DFT results

compound; space group; case; functional; remark; result; experiment
Cs2CuNbTe4; Fddd; -; HSE06; -; "computed lowest direct bandgap 1.96 eV; computed electronic band gap Eg with SOC included 1.75 eV"; -
AlAmO3; I4/mcm; -; HSE06; -; computed lowest direct bandgap 2.94 eV; -
V3SBr6Cl; Cm; -; HSE06; -; computed lowest direct bandgap 2.12 eV; -
LaP7; P21/c; -; HSE06; -; "computed lowest direct bandgap 1.58 eV; computed electronic band gap Eg with SOC included 1.44 eV"; -
Mn9Al2Si8O24(OH)8; P-1; -; HSE06; -; computed lowest direct bandgap 4.38 eV; -
CdSb2; Pna21; -; HSE06; -; computed lowest direct bandgap 1.23 eV; -
orthorhombic perovskite NaMnF3; -; -; optB86b-vdW; -; computed lowest direct bandgap 2.47 eV; -
BaGa(BO3)F2; P63/m; -; HSE06; -; "computed lowest direct bandgap 7.60 eV; computed electronic band gap Eg with SOC included 7.22 eV"; -
Hg11Ga4As4Br16; C2/m; -; r2SCAN+rVV10; -; "computed lowest direct bandgap 1.83 eV; computed electronic band gap Eg with SOC included 1.64 eV"; -
LaTmS3; P21/m; -; HSE06; 4f levels left out; computed lowest direct bandgap 1.48 eV; LaTmS3 (Pnma): band gap = 1.6 eV (diffuse reflectance)
Ca2AcCuS4; Cmcm; -; r²SCAN; -; "computed lowest direct bandgap 1.68 eV; computed electronic band gap Eg with SOC included 1.55 eV"; -
Rb2MgSnCl6; Fm-3m; -; HSE06; -; "computed lowest direct bandgap 4.22 eV; computed electronic band gap Eg with SOC included 3.82 eV; computed minimum direct band gap with spin-orbit coupling 4.18 eV"; -
Co2SiO4; I-42d; -; HSE06; -; "computed lowest direct bandgap 4.26 eV; ρ_calc 4.33 g cm⁻³; formation energy with respect to competing phases -16 meV atom⁻¹"; Co2SiO4 (olivine, Pnma): density = 4.716 g/cm³ (X-ray)
TlAgCeBr6; P-31c; -; HSE06; -; "computed lowest direct bandgap 1.46 eV; computed electronic band gap Eg with SOC included 1.28 eV; computed minimum direct band gap with spin-orbit coupling 1.28 eV"; -
CsNpTeSe; R3m; -; r2SCAN+rVV10; -; "computed lowest direct bandgap 0.94 eV; computed electronic band gap Eg with SOC included 0.72 eV"; -
VMoO5; P4/n; -; HSE06; -; computed lowest direct bandgap 3.06 eV; optical gap = 0.9 eV (direct allowed plot, lower of two edges, photoacoustic spectroscopy)
C20H14SSe; P-1; -; HSE06; -; "computed lowest direct bandgap 4.53 eV; computed electronic band gap Eg with SOC included 4.51 eV"; -
La2GdAuO6; P-1; -; r²SCAN; -; "computed lowest direct bandgap 2.37 eV; computed electronic band gap Eg with SOC included 2.16 eV"; -
CaTiTa(PO4)3; R3c; -; HSE06; -; computed lowest direct bandgap 2.04 eV; -
CdCN2; I-42d; -; HSE06; -; "computed lowest direct bandgap 4.09 eV; computed electronic band gap Eg with SOC included 3.77 eV"; -
KZnCrCl6; P-31c; -; HSE06; -; computed lowest direct bandgap 4.20 eV; -
TlMoOI4; C2; -; HSE06; -; computed lowest direct bandgap 1.26 eV; -
KMn(SO4)2; P-1; -; r2SCAN+U; -; computed lowest direct bandgap 1.47 eV; -
Li2TiSiO5; P4/nmm; -; HSE06; -; computed lowest direct bandgap 5.59 eV; -
GdAg2FeO4; P-3m1; -; HSE06; -; computed lowest direct bandgap 2.39 eV; -
GdGaO3; R-3c; -; HSE06; -; computed lowest direct bandgap 5.84 eV; -
C10H14CdN8O2; P-1; -; HSE06; -; "computed lowest direct bandgap 6.12 eV; computed electronic band gap Eg with SOC included 6.03 eV"; -
Na2CaGeCl6; R3; -; HSE06; -; "computed lowest direct bandgap 5.06 eV; computed electronic band gap Eg with SOC included 4.98 eV"; -
RuTe2; Pa-3; -; r2SCAN+rVV10; -; computed lowest direct bandgap 0.48 eV; -
antimonselite (Sb2Se3); -; structure relaxed with r2SCAN+rVV10; B3LYP; -; computed lowest direct bandgap 1.81 eV; smallest direct gap = 1.17 eV (orthorhombic, 298 K)
MgSn(BO3)2; R-3; -; HSE06; -; computed lowest direct bandgap 5.93 eV; -
SrFeF5; C2/c; -; HSE06; -; computed lowest direct bandgap 4.97 eV; -